When trigonal TlSnAs (space group P3m1) is calculated with DFT-r2SCAN, the density is 7.64 g/cm³, the energy above competing phases is 13 meV/atom, the cohesive energy is 2.79 eV/atom and the states at Fermi level is 0.27 per eV per atom.
When monoclinic Lu4AlNbO10 (space group Cc) (+1.5% biaxial strain in the (001) plane) is calculated with MACE-MPA-0 (machine-learned potential), the energy relative to the unstrained cell is 3.415 meV/atom and the mean in-plane stress, positive in tension is 2.467 GPa.
We ran DFT-r2SCAN on cubic Co16C (space group Im-3m) and found that its net magnetic moment is 1.65 μB per atom.
When InAlO3 (space group R3m) (-1.2% biaxial strain in the (0001) plane) is calculated with DFT-PBEsol, the shear modulus (Hill average) is 90.60 GPa, the Young's modulus (Hill average) is 237.5 GPa, the elastic constant C11 is 326.4 GPa, the elastic constant C12 is 178.0 GPa and the elastic constant C13 is 134.7 GPa.
We ran DFT-r2SCAN on orthorhombic Li2BaPt (space group Pmmn) and found that its mean ε2 of the transitions between bands from 800 to 2500 nm is 34.6, its mean absorption of a small sphere in water from 700 to 1350 nm is 6.0 μm² per μm³ and its mean absorption of a small sphere in water from 400 to 700 nm is 32.1 μm² per μm³.
We ran DFT-r2SCAN on hexagonal Nb2CSi (space group P-6m2) (remark: without LO-TO splitting) and found that its highest zone-center phonon frequency is 618 cm⁻¹.
We ran SevenNet-l3i5 (machine-learned potential) on Ba2NCl (space group R-3m) and found that its formation energy is -1.37 eV per atom.
We ran GW (G0W0@LDA) on lime (CaO) (+2.4% biaxial strain in the (001) plane) and found that its calculated band gap is 6.04 eV. As measured, unstrained CaO (Fm-3m) has a band gap of 6.9 eV (direct, optical).
When LaMoO4Br (space group P-1) is calculated with DFT-r2SCAN, the net magnetic moment is 0.00 μB per atom.
When tetragonal PbTiO3 (space group P4mm) (at 20 GPa) is calculated with PET-OMAD-S (machine-learned potential) (remark: without LO-TO splitting), the highest zone-center phonon frequency is 600 cm⁻¹. In the lab, PbTiO3 (tetragonal perovskite, P4mm) at ambient pressure shows a highest zone-centre phonon of 626.8 cm⁻¹ (ceramic, 300 K, unpolarised Raman).
We ran DFT-PBEsol on zinc-blende ZnO and found that its lattice constant a is 4.559 Å, its density is 5.706 g/cm³, its mean distance to the nearest neighbour is 1.974 Å, its shortest distance from O to its first shell of neighbours is 1.974 Å and its longest distance from O to its first shell of neighbours is 1.974 Å. Experiment gives ZnO (F-43m) a = 4.463 Å (zinc blende). Experiment gives ZnO (zincite, P63mc) a density of 5.6 g/cm³.
We ran DFT-HSE06 on tetragonal Ra2BiNbO6 (space group I4/m) and found that its calculated least direct gap is 3.37 eV.
When rhombohedral ZnSnPAs (space group R3m) is calculated with DFT-PBEsol (remark: doubtful: it includes the strain energy of another functional's geometry), the formation energy is -0.09 eV per atom.
When monoclinic V5S8 (space group C2/m) is calculated with a test of r²SCAN's magnetic order (no splitting calculated), the mean altermagnetic splitting in HSE06 is 0.000 eV.
We ran DFT-r2SCAN on trigonal Ba2CaAl3Si3 (space group P-31m) and found that its net magnetic moment is 0.00 μB per atom.
We ran DFT-r2SCAN on monoclinic Mo2As3 (space group C2/m) and found that its density is 7.93 g/cm³, its energy above competing phases is -18 meV/atom, its cohesive energy is 4.27 eV/atom and its states at Fermi level is 0.36 per eV per atom.
When cubic GdB2 (space group Fd-3m) is calculated with DFT-r2SCAN, the density is 8.26 g/cm³, the cohesive energy is 4.93 eV/atom and the states at Fermi level is 0.36 per eV per atom. As measured, GdB2 (hexagonal, P6/mmm) has a density of 7.92 g/cm³ (theoretical density).
When triclinic K4MnMo3O12 (space group P1) is calculated with r²SCAN+U, the largest atomic moment is 4.15 μB, the magnetisation is 0.00 T and the lead of parallel spins over the best other order is -2 meV per magnetic atom.
We ran DFT-r2SCAN on L12 Ni3Ge (space group Pm-3m) (at 4 GPa) and found that its lowest optical phonon at the zone centre (negative if imaginary) is 177.9 cm⁻¹.
We ran DFT-PBEsol on wurtzite AlN (space group P6_3mc) (-0.75% biaxial strain in the (0001) plane) and found that its mean electron effective mass is 0.30 electron masses.
We ran DFT-PBEsol on tetragonal ZrTi2HfN4 (space group P4mm) and found that its lowest optical phonon at the zone centre (negative if imaginary) is 133.0 cm⁻¹, its resistivity from phonons at 300 K (in the basal plane) is 26.06 μΩ cm, its resistivity from phonons at 300 K (along c) is 25.97 μΩ cm, its electron-phonon coupling constant λ is 1.076 and its electrons' mean free path at 300 K is 3.225 nm.
We ran r²SCAN0 on wurtzite ZnS (space group P6_3mc) and found that its calculated band gap is 4.62 eV. Experiment gives it a band gap of 3.91 eV (2H, 2 K, gap at Gamma).
When rhombohedral WMo2Te6 (space group R3m) is calculated with a calculation of effective masses (r²SCAN on HSE06+D3's structure, without spin-orbit coupling), the hole mass in the lightest direction is 1.32 mₑ, the hole mass in the heaviest direction is 27.73 mₑ, the holes' distance to the next band at their edge is 0.10 eV, the electrons' least distance to the next band, among the states near their edge is 0.34 eV and the holes' least distance to the next band, among the states near their edge is 0.02 eV.
When orthorhombic TaO(PO4) (space group Imm2) is calculated with G0W0@r²SCAN (with r²SCAN's spin-orbit coupling added), the calculated least direct gap by G0W0 with spin-orbit coupling is 6.10 eV and the calculated excess of the least direct gap over the band gap by G0W0 with spin-orbit coupling is 0.39 eV.
When scheelite-type SrMoO4 (space group I4_1/a) is calculated with DFT-r2SCAN, the mean electron effective mass is 2.55 electron masses.
We ran DFT-r2SCAN on orpiment (As2S3) and found that its formation energy is -0.17 eV per atom. When it is measured, the formation enthalpy is -85.8 kJ/mol (α, orpiment, 298.15 K).
When alpha-Li2O (-1% biaxial strain in the (001) plane) is calculated with DFT-PBE (remark: doubtful), the mean electron effective mass is 0.56 electron masses.
We ran r²SCAN+rVV10 on CsCu3S2 (space group P-3m1) and found that its net magnetic moment is 0.00 μB per atom.
We ran r²SCAN+U+rVV10 on monoclinic FeMoO4Br (space group Cm) and found that its largest atomic moment is 3.82 μB, its magnetisation is 0.00 T and its lead of parallel spins over the best other order is -98 meV per magnetic atom.
When monoclinic CuPdF4 (space group Cc) is calculated with r²SCANh, the volume is 12.6 Å³ per atom.
We ran DD-r²SCANH with spin-orbit coupling on CsICl2 (space group R-3m) and found that its excess of the least direct gap over the band gap by DD-r2SCANH is 0.23 eV.
We ran DFT-PBE on AgO4I (space group I-42m) (remark: doubtful) and found that its calculated band gap is 0.22 eV. As measured, AgO4I (I41/a) has a band gap of 1.69 eV (direct).